DFT results

* monoclinic Y6GeC2Se3 (No. 12): r²SCAN E_hull 51 meV atom⁻¹, atomization energy per atom 5.72 eV/atom, DOS at EF 0.09 per eV per atom, bare electronic specific heat coefficient γ 2.6 mJ/(mol K²), crystal density 5.49 g cm⁻³
* tetragonal AuPd3Ti2 (No. 99): r²SCAN E_hull 0.0 meV atom⁻¹, atomization energy per atom 4.83 eV/atom, DOS at EF 0.35 per eV per atom, bare electronic specific heat coefficient γ 4.98 mJ/(mol K²), crystal density 10.86 g cm⁻³, formation energy with SOC -0.653 eV/atom
* tetragonal InZn2Rh4Mg (No. 123): r²SCAN E_hull 35 meV atom⁻¹, atomization energy per atom 4.09 eV/atom, DOS at EF 0.39 per eV per atom, bare electronic specific heat coefficient γ 7.28 mJ/(mol K²), crystal density 9.80 g cm⁻³
* orthorhombic PtLaBa2 (No. 38): r2SCAN+rVV10 E_hull 97 meV atom⁻¹, atomization energy per atom 4.22 eV/atom, DOS at EF 0.83 per eV per atom, bare electronic specific heat coefficient γ 7.80 mJ/(mol K²), crystal density 5.93 g cm⁻³, formation energy with SOC -0.499 eV/atom
* tetragonal GaIr2BaGe (No. 107): r²SCAN E_hull 25 meV atom⁻¹, atomization energy per atom 5.25 eV/atom, DOS at EF 0.35 per eV per atom, bare electronic specific heat coefficient γ 4.10 mJ/(mol K²), crystal density 10.59 g cm⁻³, formation energy with SOC -0.627 eV/atom
* YNi4Ag (F-43m): r²SCAN E_hull 27 meV atom⁻¹, atomization energy per atom 4.51 eV/atom, DOS at EF 0.76 per eV per atom, bare electronic specific heat coefficient γ 10.74 mJ/(mol K²), crystal density 8.62 g cm⁻³
* monoclinic Cu2PtTi (No. 11): r²SCAN E_hull 40 meV atom⁻¹, atomization energy per atom 5.01 eV/atom, DOS at EF 0.65 per eV per atom, bare electronic specific heat coefficient γ 6.16 mJ/(mol K²), crystal density 11.3 g cm⁻³, formation energy with SOC -0.466 eV/atom
* HfZrPd2Cu2Al2 (P-4m2): r²SCAN E_hull 18 meV atom⁻¹, atomization energy per atom 5.01 eV/atom, DOS at EF 0.36 per eV per atom, bare electronic specific heat coefficient γ 6.80 mJ/(mol K²), crystal density 8.79 g cm⁻³, formation energy with SOC -0.611 eV/atom
* monoclinic Cs3Ge2S4 (No. 15): r2SCAN+rVV10 E_hull 177 meV atom⁻¹, atomization energy per atom 3.45 eV/atom, DOS at EF 0.39 per eV per atom, bare electronic specific heat coefficient γ 8.19 mJ/(mol K²), crystal density 3.58 g cm⁻³
* hexagonal Re2Hf (No. 194): r²SCAN E_hull 0.0 meV atom⁻¹, atomization energy per atom 7.59 eV/atom, DOS at EF 0.67 per eV per atom, bare electronic specific heat coefficient γ 4.74 mJ/(mol K²), crystal density 17.83 g cm⁻³, formation energy with SOC -0.462 eV/atom [experiment: Sommerfeld coefficient 11.04 mJ/(mol K²)]
* CrO2 (C2/m): r2SCAN+U E_hull 54 meV atom⁻¹, DOS at EF 0.17 per eV per atom, bare electronic specific heat coefficient γ 1.23 mJ/(mol K²), crystal density 4.64 g cm⁻³ [experiment: CrO2 (P42/mnm): Sommerfeld coefficient 2.499 mJ/(mol K²) (fit including T^3/2 magnon term, specific heat); CrO2 (rutile, P42/mnm): density 4.89 g/cm³ (X-ray density)]
* Sr2FePtO6 (C2/m): r2SCAN+U E_hull 0.0 meV atom⁻¹, DOS at EF 0.39 per eV per atom, bare electronic specific heat coefficient γ 9.3 mJ/(mol K²), crystal density 7.11 g cm⁻³, formation energy with SOC -2.047 eV/atom
* nisbite (nickel diantimonide) (NiSb2): r²SCAN E_hull 0.0 meV atom⁻¹, atomization energy per atom 3.44 eV/atom, DOS at EF 0.42 per eV per atom, bare electronic specific heat coefficient γ 2.94 mJ/(mol K²), crystal density 7.92 g cm⁻³, formation energy with SOC -0.191 eV/atom [experiment: density 7.984 g/cm³ (marcasite, 298 K), formation enthalpy -74.1 kJ/mol (ε)]
* Li8Sm7Ge10 (Cmmm): r²SCAN E_hull 0.0 meV atom⁻¹, DOS at EF 0.15 per eV per atom, bare electronic specific heat coefficient γ 8.8 mJ/(mol K²), crystal density 6.17 g cm⁻³
* orthorhombic Ga6Co5Fe (No. 71): r²SCAN E_hull 73 meV atom⁻¹, atomization energy per atom 3.92 eV/atom, DOS at EF 0.30 per eV per atom, bare electronic specific heat coefficient γ 8.6 mJ/(mol K²), crystal density 9.05 g cm⁻³
* monoclinic BeZr2As (No. 11): r²SCAN E_hull 0.0 meV atom⁻¹, atomization energy per atom 5.40 eV/atom, DOS at EF 0.46 per eV per atom, bare electronic specific heat coefficient γ 4.36 mJ/(mol K²), crystal density 6.50 g cm⁻³
* cubic Rh7Zr4Ge6 (No. 229): r²SCAN E_hull 0.0 meV atom⁻¹, atomization energy per atom 5.86 eV/atom, DOS at EF 0.31 per eV per atom, bare electronic specific heat coefficient γ 12.4 mJ/(mol K²), crystal density 9.32 g cm⁻³
* orthorhombic CrHfGe2 (No. 55): r²SCAN E_hull 0.0 meV atom⁻¹, atomization energy per atom 4.80 eV/atom, DOS at EF 0.54 per eV per atom, bare electronic specific heat coefficient γ 5.04 mJ/(mol K²), crystal density 9.66 g cm⁻³, formation energy with SOC -0.402 eV/atom
* monoclinic ordered Ta0.5Nb0.5Si2 (No. 12): r²SCAN E_hull 100 meV atom⁻¹, atomization energy per atom 5.91 eV/atom, DOS at EF 0.27 per eV per atom, bare electronic specific heat coefficient γ 1.95 mJ/(mol K²), crystal density 7.33 g cm⁻³, formation energy with SOC -0.398 eV/atom
* trigonal CuTe2 (copper ditelluride) (No. 164): r2SCAN+rVV10 E_hull 31 meV atom⁻¹, atomization energy per atom 3.06 eV/atom, DOS at EF 0.50 per eV per atom, bare electronic specific heat coefficient γ 3.51 mJ/(mol K²), crystal density 7.59 g cm⁻³, formation energy with SOC -0.016 eV/atom
* rhombohedral Sc8C3O (No. 166): r²SCAN E_hull 8 meV atom⁻¹, atomization energy per atom 5.82 eV/atom, DOS at EF 0.49 per eV per atom, bare electronic specific heat coefficient γ 13.9 mJ/(mol K²), crystal density 3.36 g cm⁻³
* CoPd4Cu (P4/mmm): r²SCAN E_hull 5 meV atom⁻¹, atomization energy per atom 4.22 eV/atom, DOS at EF 0.76 per eV per atom, bare electronic specific heat coefficient γ 10.74 mJ/(mol K²), crystal density 10.99 g cm⁻³
* orthorhombic RuY4Se3 (No. 65): r²SCAN E_hull 43 meV atom⁻¹, atomization energy per atom 5.38 eV/atom, DOS at EF 0.53 per eV per atom, bare electronic specific heat coefficient γ 10.00 mJ/(mol K²), crystal density 5.89 g cm⁻³
* hexagonal BiY4As3 (No. 194): r2SCAN+rVV10 E_hull 23 meV atom⁻¹, atomization energy per atom 5.27 eV/atom, DOS at EF 0.20 per eV per atom, bare electronic specific heat coefficient γ 3.76 mJ/(mol K²), crystal density 6.29 g cm⁻³, formation energy with SOC -1.636 eV/atom
* orthorhombic Ga2AuPd8 (No. 71): r²SCAN E_hull 25 meV atom⁻¹, atomization energy per atom 4.18 eV/atom, DOS at EF 0.40 per eV per atom, bare electronic specific heat coefficient γ 10.4 mJ/(mol K²), crystal density 11.68 g cm⁻³, formation energy with SOC -0.367 eV/atom
* Pd9CuSb2 (P4/mmm): r²SCAN E_hull 36 meV atom⁻¹, atomization energy per atom 4.11 eV/atom, DOS at EF 0.59 per eV per atom, bare electronic specific heat coefficient γ 16.8 mJ/(mol K²), crystal density 11.26 g cm⁻³, formation energy with SOC -0.279 eV/atom
* tetragonal Al16Co3Hf4 (No. 123): r²SCAN E_hull 64 meV atom⁻¹, atomization energy per atom 4.62 eV/atom, DOS at EF 0.32 per eV per atom, bare electronic specific heat coefficient γ 17.5 mJ/(mol K²), crystal density 6.02 g cm⁻³, formation energy with SOC -0.393 eV/atom
* Pd8AsS2 (C2/m): r²SCAN E_hull 110 meV atom⁻¹, atomization energy per atom 4.00 eV/atom, DOS at EF 0.57 per eV per atom, bare electronic specific heat coefficient γ 14.7 mJ/(mol K²), crystal density 9.82 g cm⁻³
* IrTeSe (P3m1): r2SCAN+rVV10 E_hull 96 meV atom⁻¹, atomization energy per atom 4.55 eV/atom, DOS at EF 0.65 per eV per atom, bare electronic specific heat coefficient γ 4.59 mJ/(mol K²), crystal density 10.04 g cm⁻³, formation energy with SOC -0.288 eV/atom
* Hf4AuZnN2 (P-6m2): r²SCAN E_hull 103 meV atom⁻¹, atomization energy per atom 6.10 eV/atom, DOS at EF 0.44 per eV per atom, bare electronic specific heat coefficient γ 8.32 mJ/(mol K²), crystal density 13.29 g cm⁻³, formation energy with SOC -1.115 eV/atom
* monoclinic Al6ZnPd2 (No. 12): r²SCAN E_hull 100 meV atom⁻¹, atomization energy per atom 3.83 eV/atom, DOS at EF 0.26 per eV per atom, bare electronic specific heat coefficient γ 5.58 mJ/(mol K²), crystal density 5.41 g cm⁻³
* Na2PdBr5 (Cmcm): r2SCAN+rVV10 E_hull 51 meV atom⁻¹, atomization energy per atom 2.79 eV/atom, DOS at EF 0.08 per eV per atom, bare electronic specific heat coefficient γ 1.60 mJ/(mol K²), crystal density 3.96 g cm⁻³